Computed values

r2SCAN run on FeNb₄Ge [No. 124] finished: formation energy = -0.17 eV/atom
r2SCAN run on TlBO₂ (thallium metaborate) [No. 4] finished: volume = 17.4 Å³/atom; vs expt.: TlBO2 (P41): volume 15.91 Å³/atom (diffraction)
r2SCAN run on Pt₂TaLi [No. 8] finished: net magnetic moment = 0.00 μB/atom
PET-OMAD-S (machine-learned potential) run on KF (potassium fluoride) [No. 225] finished: shear modulus (Hill average) = 17.92 GPa, Young's modulus (Hill average) = 45.14 GPa, elastic constant C11 = 66.09 GPa, elastic constant C12 = 13.95 GPa, elastic constant C44 = 13.88 GPa, Poisson's ratio (Hill average) = 0.260; vs expt.: shear modulus 17 GPa (rocksalt), Young's modulus 41 GPa, C11 65.6 GPa (NaCl type, single crystal, 298 K), C12 14.6 GPa (NaCl type, single crystal, 298 K), C44 12.5 GPa (cubic, single crystal, 298 K), Poisson's ratio 0.275 (isotropic average of measured elastic constants)
PBEsol run on zinc-blende aluminum phosphide, +0.8% biaxial strain in the (110) plane finished: lowest optical phonon at the zone centre (negative if imaginary) = 426.3 cm⁻¹, mean lattice thermal conductivity at 300 K = 82.98 W/(m K), mean lattice thermal conductivity at 300 K with a single isotope of each element = 82.98 W/(m K); vs expt.: unstrained AlP (zincblende, F-43m): thermal conductivity 0.9 W/(cm K)
HSE06 run on BaPb3F8 [Pm-3m] (remark: doubtful: it includes the strain energy of another functional's geometry) finished: energy of mixing from PbF2 and BaF2 in the Fm-3m structure = 5.731 meV/atom
HSE06 run on ZnPb₂F₆ [No. 8] finished: calculated least direct gap = 6.23 eV, density = 7.25 g/cm³, energy above competing phases = 23 meV/atom
r2SCAN+rVV10 run on V₃GdTe₆ [No. 2] finished: largest atomic moment = 7.05 μB, magnetisation = 0.53 T, size of the spin polarisation at Fermi level = 83 %, lead of parallel spins over the best other order = 7 meV per magnetic atom
r2SCAN run on MnCaF₆ [No. 148] finished: density = 3.14 g/cm³, energy above competing phases = -38 meV/atom, cohesive energy = 4.62 eV/atom; vs expt.: density 3.07 g/cm³ (LiSbF6 type, powder, X-ray density)
PET-OMat-S (machine-learned potential) run on rock-salt NbC [Fm-3m], +1.6% biaxial strain in the (111) plane finished: energy relative to the unstrained cell = 7.565 meV/atom, mean in-plane stress, positive in tension = 6.837 GPa
PBE run on HfTe₃ (hafnium tritelluride) [No. 11] finished: density = 7.57 g/cm³, energy above competing phases = 23 meV/atom, cohesive energy = 4.03 eV/atom, states at Fermi level = 0.34 per eV per atom
PBEsol run on half-Heusler hafnium nickel tin [No. 216], +1.2% biaxial strain in the (001) plane finished: energy relative to the unstrained cell = 4.655 meV/atom, mean in-plane stress, positive in tension = 3.386 GPa
rev-vdW-DF2 run on Tl2TaMoS4 [P-6m2] finished: volume = 21.8 Å³/atom
r2SCAN run on AlHoSmLi [No. 216] finished: volume = 24.7 Å³/atom
r2SCAN+rVV10 run on TiOF₂ (titanium oxyfluoride) [No. 9] finished: static dielectric constant = 66.0
PET-MAD-S 1.6 (machine-learned potential) run on Pt₂Si (diplatinum silicide) [No. 139], +3% biaxial strain in the (001) plane, other dimensions held finished: lowest optical phonon at the zone centre (negative if imaginary) = 126.2 cm⁻¹
PBEsol run on B2 YMg, +2.4% uniaxial strain along [110] (remark: doubtful) finished: electron-phonon coupling constant λ = 0.499
r2SCAN run on HgNi [No. 221] finished: density = 14.31 g/cm³, energy above competing phases = 234 meV/atom, cohesive energy = 2.33 eV/atom, states at Fermi level = 0.58 per eV per atom; vs expt.: HgNi (AuCu (L1_0) type, P4/mmm): density 15.4 g/cm³ (X-ray density, X-ray diffraction)
PBEsol run on Hf₂N₂S [No. 194], (112̄0) slab, 3.6 Å film finished: calculated smallest direct gap = 1.054 eV
PBE+U run on Mn₂V₂O₇ (manganese pyrovanadate) [No. 12], (110) slab, 5.0 Å film finished: largest spin moment on one atom = 4.579 μB
r2SCAN run on inverse spinel SnCo₂O₄ [No. 74] finished: net magnetic moment = 0.00 μB/atom
HSE06 run on CaNH [I4mm] finished: calculated least direct gap = 3.52 eV
PBEsol run on B2 ScAl [Pm-3m] finished: volume = 18.7 Å³/atom
HSE06 run on LaSr₂NaTe₄ [No. 65] finished: calculated least direct gap = 1.45 eV